[r2SCAN+rVV10] TlCl₄ [C2/m]: energy above hull (E_hull) = 37 meV per atom, E_coh per atom = 2.28 eV per atom, crystal density = 3.57 g/cm³, ΔHf (incl. SOC) = -0.738 eV per atom
[r2SCAN+rVV10] LaRhBr [R3̄m]: formation energy = -1.41 eV per atom
[r2SCAN meta-GGA] Gd₃CuO₆ [P1̄]: principal component of the electric field gradient at the copper site = -12.0 ×10²¹ V/m², electric field gradient asymmetry η at the copper nucleus = 0.15, unsigned quadrupole coupling constant (QCC) of Cu = 63.6 MHz, highest Cu NQR frequency = 31.9 MHz
[r2SCAN + spin-orbit coupling] Ca2Ga2GeO7 [P21], holes (remark: The holes are so heavy that they may hop rather than move in bands, which the calculation assumes): Seebeck coefficient at room temperature and a carrier concentration of 1e+18 cm⁻³ = 701 μV K⁻¹, Seebeck coefficient at room temperature and a carrier concentration of 1e+19 cm⁻³ = 502 μV K⁻¹, Seebeck coefficient at room temperature and a carrier concentration of 1e+20 cm⁻³ = 306 μV K⁻¹, Seebeck coefficient at room temperature and a carrier concentration of 1e+21 cm⁻³ = 125 μV K⁻¹
[HSE06 hybrid DFT] Mg₂CdO₃ [P3̄m1]: calculated smallest valence-to-conduction band separation at the same k-point = 3.85 eV
[r2SCAN meta-GGA] Pd3Ag2Au3 [Immm]: C11 = 185 GPa, C12 = 137 GPa, C13 = 136 GPa, C22 = 187 GPa, C23 = 126 GPa, C33 = 188 GPa
[r2SCAN+rVV10] OsAl [Pm-3m], (100) surface: vacuum work function = 4.16 eV
[r2SCAN shifted to the HSE06 gap] Bi2B8O15 [P-1]: direct optical absorption onset E_onset at 1 μm⁻¹ = 6.35 eV, calculated absorption threshold measured from the band-gap energy = 0.68 eV, direct optical absorption onset E_onset at 10 μm⁻¹ = 6.46 eV, absorption coefficient at 589 nm from direct transitions = 0.00 per μm, η_max of an ideal 0.5 μm thick solar cell (direct transitions only) = 0.0 %
[HSE06 hybrid DFT] B1 MgO, (F_{O}–F_{O}) defect complex: association energy (F_{O}• + F_{O}• -> (F_{O}-F_{O})••, isolated defects minus complex) = -0.45 eV, association energy (F_{O}• + F_{O}• + 2 e⁻ -> (F_{O}-F_{O})×, isolated defects minus complex) = 0.66 eV
[r2SCAN meta-GGA] TmRh₄B₄ [P4₂/nmc]: mean Tm Bader volume = 13.4 Å^3, mean Rh Bader volume = 14.7 Å^3, mean B Bader volume = 7.7 Å^3
[MACE-MPA-0 (machine-learned potential)] WC₂ [R3̄m], lattice parameters set to WB₂ values: lowest zone-center optical phonon frequency (negative if imaginary) = -168.6 cm-1
[r2SCAN meta-GGA] LaIrGeO [P4/nmm]: unscreened intraband plasma energy = 2.59 eV, lowest principal unscreened plasma frequency = 0.72 eV, lowest plasmon energy = 0.73 eV, transparency window width above the plasmon energy = 0.08 eV, total solar absorptance of an opaque surface = 60 %, fraction of daylight transmitted by a 10-nm-thick film = 27 %
[HISS] ordered Sc₀.₅Al₀.₂₅Ga₀.₂₅N [C2/m]: calculated band gap = 2.94 eV
[HSE06 + spin-orbit coupling] Ca₄Ta₆O₁₉ [I23], n-type carriers: peak relaxation-time-normalized power factor at room temperature = 3.3 ×10¹⁰ W/(m K² s), peak relaxation-time-normalized power factor at 600 K = 8.8 ×10¹⁰ W/(m K² s), peak relaxation-time-normalized power factor at 900 K = 15 ×10¹⁰ W/(m K² s)
[PBE0] HfZrO4 [Pc], vacancy of Hf next to a vacancy of O, an ordered alloy (remark: v_Hf can rearrange into a lower defect): association energy (v_{Hf}′′′′ + v_{O}•• -> (v_{Hf}-v_{O})′′, isolated defects minus complex) = 3.00 eV, association energy (v_{Hf}′′′′ + v_{O}• -> (v_{Hf}-v_{O})′′′, isolated defects minus complex) = 1.73 eV
[r2SCAN + spin-orbit coupling] kesterite-type Ag₂ZnGeSe₄, n-type carriers (remark: The undoped crystal's own electrons and holes change the coefficient by 10 μV/K or more up to 10¹⁸ per cm³ at 900 K, and the second set's often at heavier doping and lower temperature too. Those values hang on the gap, and on giving electrons and holes the same relaxation time. r2SCAN usually makes a gap too narrow. HSE06 gives these bands a gap of 1.23 eV): Seebeck coefficient at room temperature and a carrier concentration of 1e+18 cm⁻³ = -203 μV K⁻¹, Seebeck coefficient at room temperature and a carrier concentration of 1e+19 cm⁻³ = -69 μV K⁻¹, Seebeck coefficient at room temperature and a carrier concentration of 1e+20 cm⁻³ = -22 μV K⁻¹
[r2SCAN + spin-orbit coupling] BaV₂O₆ [C222], free holes: peak relaxation-time-normalized power factor at room temperature = 7.1 ×10¹⁰ W/(m K² s), peak relaxation-time-normalized power factor at 600 K = 8.5 ×10¹⁰ W/(m K² s), peak relaxation-time-normalized power factor at 900 K = 8.4 ×10¹⁰ W/(m K² s)
[DD-RSH-CAM] sodalite-type Ca₄Al₆O₁₃, v_{O} center, Wyckoff position 2a (0, 0, 0) (remark: further charges may be stable): (2+/+) charge transition level above the VBM = 3.50 eV, (2+/+) charge transition level below the CBM = 4.48 eV, (+/0) charge transition level above the VBM = 5.46 eV, donor ionization energy (+/0) = 2.52 eV
[r2SCAN meta-GGA] MoRh₂ [Cmcm]: C11 = 482 GPa, C12 = 195 GPa, C13 = 177 GPa, C22 = 505 GPa, C23 = 178 GPa, C33 = 547 GPa
[r2SCAN with HSE06 band edges] Sr₂InTaO₆ [C2/m], Sn_{In} center, under the most favorable growth conditions for the defect: formation energy with the Fermi level at midgap = -0.65 eV
[r2SCAN meta-GGA] TiRhZnIn [F4̄3m]: 400–700 nm absorption cross section per volume of a sphere in water in the small-particle limit = 11 μm²/μm³, 700–1350 nm absorption cross section per volume of a sphere in water in the small-particle limit = 2.7 μm²/μm³
[r2SCAN+rVV10 with HSE06 band edges] YPSe₃S [P1̄], v_{S} center (remark: further charges may be stable): (+/0) charge transition level above the VBM = 0.78 eV, donor ionization energy (+/0) = 1.37 eV
[r2SCAN meta-GGA] Th₃Ge₂ [P4/mbm]: rate of change of the top mode's frequency with pressure = 6.2 cm-1/GPa, Gruneisen parameter of the highest phonon mode = 3.13, minimum phonon Gruneisen parameter with a low-frequency cutoff of 50 cm-1 = -0.3, B0 = 86 GPa
[r2SCAN meta-GGA] Mg₂GeO₄ [Imma]: mean atomic volume = 10.2 Å^3/atom [lab value: Mg2GeO4 (Fd-3m): volume 10.01 Å³/atom (diffraction)]